Pb₂Ca₆NH in Fm3̄m, no. 225 / r²SCAN / volume: 24.0 Å³/atom
C₂₀H₁₃Br₂P in P1̄, no. 2 / r²SCAN+rVV10 / volume: 11.4 Å³/atom; vs observed: volume 11.92 Å³/atom (170 K, diffraction)
Sc5IrAl4 in P4/mmm / r²SCAN / volume: 18.6 Å³/atom
Sn₂MgY₃ in P4/mmm, no. 123 / r²SCAN / volume: 27.4 Å³/atom